Calculated properties

Q: What does RPBE give for Li5NdB16O28 (No. 1) (compare: mixture) (remark: 4f levels left out)?
A: The volume in RPBE is 10.65 Å³ per atom and the formation energy in RPBE is -2.329 eV per atom.

Q: What does RPBE give for perovskite HoTiO3 (compare: elements) (remark: 4f levels left out)?
A: The volume in RPBE is 11.89 Å³ per atom and the formation energy in RPBE is -3.020 eV per atom.

Task: estimate the RPBE result for Ru7B3 (No. 186) (compare: mixture).
Answer: volume in RPBE 11.70 Å³ per atom and formation energy in RPBE -0.139 eV per atom
When it is measured, the volume is 11.37 Å³/atom (diffraction).